First-principles data

At the r2SCAN+rVV10 level, PuSeI [Pmmn] shows an energy above hull (E_hull) of 41 meV per atom, a cohesive energy E_c of 4.28 eV/atom, a density of 6.72 g/cm³ and an energy of formation including the spin-orbit interaction of -1.620 eV/atom.

According to r2SCAN+rVV10, Hf2In [I4/mcm] has a volume of 22.0 Å3/atom.

According to r2SCAN, Hf2Ni9Al [P4/mmm, no. 123] has a ρλ product along the least favorable axis of 43.2 ×10⁻¹⁶ Ω m² and a spin polarization P of the electric current of 6 %.

At the r2SCAN level, La2HfSe5 [Pnma, no. 62] (at 600 K) shows a phonon frequency at which cumulative κ_lat reaches 50% of the total of 37 cm⁻¹ and a phonon frequency at which cumulative κ_lat reaches 90% of the total of 113 cm⁻¹.

According to HSE06, Al4SbAsBi2 [I-4, no. 82] has a computed energy gap of 1.12 eV.

At the r2SCAN level, Na10Be4Si4O17 [P-43m, no. 215] shows a per-atom electron population of the occupied Si(3p) states of 0.9, a mean energy of the filled silicon 3p states measured from the valence band edge of -3.89 eV, a per-atom electron population of the occupied O(2p) states of 5.2 and a mean energy of the filled oxygen 2p states measured from the valence band edge of -2.37 eV.

At the r2SCAN+U level, NiIrO4 [I4_1md, no. 109] shows an intraband plasma frequency of 1.96 eV, a Fermi-surface rms average of v_F of 1.97 ×10⁵ m/s, an electrical resistivity times electron MFP of 27.1 ×10⁻¹⁶ Ω m², a ħω_p,min of 1.53 eV, a ħω_p (max) of 2.14 eV and a ρ × λ (best axis) of 23.0 ×10⁻¹⁶ Ω m².

According to HSE06, PbSnO3 [C2/m, no. 12] (+1.5% biaxial strain in the (001) plane) (remark: doubtful: the k-points may have missed a band edge, or a crossing of bands) has a computed energy gap of 3.06 eV. In the lab, unstrained PbSnO3 (Fd-3m) shows a band gap of 2.8 eV (powder, UV-vis diffuse reflectance).

According to r2SCAN, La5Cu2Al [I4/mcm] has a formation enthalpy of -0.17 eV/atom.

According to G0W0 from r2SCAN, Cd2SnO4 [Pbam] (on the r2SCAN structure) has a computed energy gap of 2.15 eV.

At the r2SCAN level, K3Na2LiTeO6 [Cc, no. 9] shows a conduction-band effective mass of 0.48 m₀.

According to PET-OMat-S (machine-learned potential), Hf3TiPb2 [Fmm2, no. 42] has a formation enthalpy of 0.10 eV/atom.

According to r2SCAN+rVV10 shifted to the HSE06 gap, NaHg2OsO4 [I-4m2, no. 119] has a computed offset of the absorption onset above the band gap of 0.05 eV, an E_onset (direct absorption, α = 10/μm) of 3.33 eV, an absorption coefficient at 589 nm from direct transitions of 0.071 per μm and a maximum theoretical PV efficiency for a 0.5-micrometer-thick absorber (direct absorption only) of 11.6 %.

According to r2SCAN shifted to the HSE06 gap with spin–orbit coupling, K5NpO6 [C2/m] has a refractive index at 589 nm for light polarized at 12° to a of 1.82, a n_b(589 nm) of 1.83 and a n(589 nm) at 33° from c of 1.84.

According to HSE06, tetragonal AgGaS2 (-1.5% uniaxial strain along [001]) has a lowest optical-branch frequency at the BZ center (negative for an imaginary mode) of 39.66 cm⁻¹.

According to r2SCAN shifted to the HSE06 gap, ThMgIr2H6 [R-3m, no. 166] has a refractive index in the long-wavelength limit of 3.57, an ion-clamped dielectric constant of 12.8, an index of refraction n for 589 nm light of 4.82, a long-wavelength birefringence of 0.102, a birefringence Δn at 589 nm of 0.682 and an E_onset (direct absorption, α = 1/μm) of 1.94 eV.

At the r2SCAN level, Hf2Hg [I4/mmm, no. 139] shows a closest Hf–Hg contact distance of 3.04 angstrom.

According to r2SCAN, ScNb2Al4 [I4/mmm, no. 139] has an Im ε_inter at ħω = 0.5 eV of 35, an Im ε_inter at ħω = 0.75 eV of 33, an Im ε_inter at ħω = 1 eV of 39, an Im ε_inter at ħω = 1.25 eV of 28, an Im ε_inter at ħω = 1.5 eV of 21 and an Im ε_inter at ħω = 2 eV of 19.

At the r2SCAN level, Ca2In [Cmc21] (remark: doubtful) shows a N(E) within ~0.2 eV of E_F of 0.418 states/eV per atom.

According to HSE06 with spin–orbit coupling, Bi2Te3 [R3m, no. 160] has an intrinsic S_aa(300 K) of -201 μV/K, an intrinsic S_aa(600 K) of -135 μV/K, an intrinsic S_aa(900 K) of -100 μV/K, a thermopower S (undoped, c direction, 300 K) of 358 μV/K, a thermopower S (undoped, c direction, 600 K) of 325 μV/K and a thermopower S (undoped, c direction, 900 K) of 262 μV/K.

According to r2SCAN+rVV10, a (001)-oriented surface of Sr3SnS4 [I4/mmm, no. 139] (SrSnS2-terminated, with Sr2S2 beneath, from the bulk band edges) has a surface ionization energy of 4.03 eV.

At the r2SCAN level, Ag3ZrF8 [Pm-3m, no. 221] shows a magnetisation μ_0M of 0.072 T and a spin polarization ratio at the Fermi level of -100 %.

According to PET-OMat-S (machine-learned potential), TiPtGe2 [Pmc2_1, no. 26] (-3% uniaxial strain along [010]) (remark: doubtful: it relaxed to a cell whose proportions differ from the given one's by over 8%) has a volume of 17.0 Å3/atom.

According to r2SCAN+U, FeSc2TiO6 [P1, no. 1] has a magnetic moment of 0.00 Bohr magnetons per atom.